stannite-type Cu2HgSiTe4 / HSE / computed bandgap energy 0.85 eV
KSn2As2 (space group R-3m) / r²SCAN / density ρ 4.96 g cm⁻³ / E_hull (compound itself excluded from the hull) 16 meV per atom / E_coh 2.98 eV atom⁻¹ / N(EF) 0.33 per eV per atom
Ag2CuRu (space group P3m1, No. 156) / rev-vdW-DF2 / V/N 14.9 Å³ per atom
TiFeP (space group Pnma) / r²SCAN / incompressibility 188 GPa
BiFeO3 (space group Cm, No. 8), pH: 7 / a Pourbaix diagram (r2SCAN, with tabulated energies of ions and oxides) / Pourbaix decomposition energy at pH 7 and 1.23 V 0.01 eV atom⁻¹ / fraction of atoms, not counting oxygen and hydrogen, that pass into solution or the gas phase at pH 7 and a potential of 1.23 V 0.0 % / volume ratio of oxygen-containing solid products to the parent phase at pH 7 and 1.23 V 1.0
FeP4 (space group C2/c, No. 15) / r²SCAN / magnetic moment 0.00 μ_B/atom
Ag6InSn (space group P4/mmm, No. 123), Al dopant on a Sn site, sublattice concentration 1/4 / GGA-PBE (remark: doubtful) / ΔE_sub -0.10 eV
Li4Mo5F19 (space group C2/c, No. 15) / r2SCAN+U / density ρ 4.25 g cm⁻³ / E_hull (compound itself excluded from the hull) 16 meV per atom
Sr2MgSi (space group P4/nmm, No. 129) / r²SCAN / V/N 33.5 Å³ per atom
Cs2KScF6 (space group Fm-3m, No. 225) / r²SCAN / centroid of the occupied Cs p-projected density of states -4.39 eV / E_min(F p band) − E_max(Cs p band) 2.08 eV
Cs3ZrAs2 (space group Ibam, No. 72) / r2SCAN+rVV10 (remark: the magnetic order is undecided) / magnetic moment 0.00 μ_B/atom
HfNb2CN2 (space group P3m1, No. 156) / SevenNet-0 (machine-learned potential) / elastic tensor component C44 131.2 GPa
Ag2SO4 (space group Ccce, No. 68) / r2SCAN+D4 / magnetic moment 0.00 μ_B/atom
Sn2NbS2 (space group R3m, No. 160) / DFT-LDA / E_form -0.77 eV atom⁻¹
K2Si4S9 (space group P1, No. 1) / r²SCAN / density ρ 2.25 g cm⁻³ / E_hull (compound itself excluded from the hull) 65 meV per atom / E_coh 4.06 eV atom⁻¹
RbNa2Au3P2 (space group R-3m, No. 166) / r2SCAN+rVV10 / static relative permittivity 19.2
K2Sc2Se3S (space group P2_1/m, No. 11) / r2SCAN+rVV10, with polar phonons by Feynman's polaron / Fröhlich polaron mass for holes 0.683 m_e
Tl2HfF6 (space group Fm-3m, No. 225) / r²SCAN / V/N 18.6 Å³ per atom
Th3ZrO8 (space group I-42m) / r²SCAN / density ρ 8.95 g cm⁻³ / E_hull (compound itself excluded from the hull) 59 meV per atom / E_coh 7.88 eV atom⁻¹
carobbiite (KF) / GGA-PBEsol / Poisson's ratio from the Hill-averaged bulk and shear moduli 0.272 / aggregate compressional wave velocity VP 4.754 km/s / polycrystalline transverse sound velocity 2.659 km/s / Debye temperature from elastic wave velocities 333.0 K [measured: Poisson's ratio = 0.275 (NaCl structure, polycrystal, 298 K, Voigt-Reuss-Hill average of single-crystal constants, from single-crystal elastic constants), longitudinal speed of sound = 4.651 km/s (rock salt, 298 K, Hill average of single-crystal constants, ultrasonic pulse), transverse speed of sound = 2.609 km/s (rock salt, 298 K, Hill average of single-crystal constants, ultrasonic pulse), Debye temperature = 336 K (cubic)]
GdCo12B6 (space group R-3m, No. 166) / r²SCAN / V/N 9.8 Å³ per atom
Mn3As (space group Cmcm, No. 63) / LDA, by a search for non-collinear orders / net magnetisation with non-collinear spins allowed 0.67 μB per formula unit
ScCrP (space group P4/nmm, No. 129) / r²SCAN / maximum magnetic moment on an individual atom 2.92 Bohr magnetons / saturation magnetisation μ_0M_s 0.00 T / absolute DOS spin polarization at EF 0.0 % / energy change from FM to the most stable non-FM ordering -392 meV per magnetic atom
CoCuAl2 (space group Cmme) / GGA-PBEsol / ρ_max/ρ_min over crystal directions 1.75 / smallest principal value of the phonon-limited resistivity tensor at room temperature 14.09 μΩ·cm / resistivity of a square wire of width 8 nm at room temperature 59.8 μΩ·cm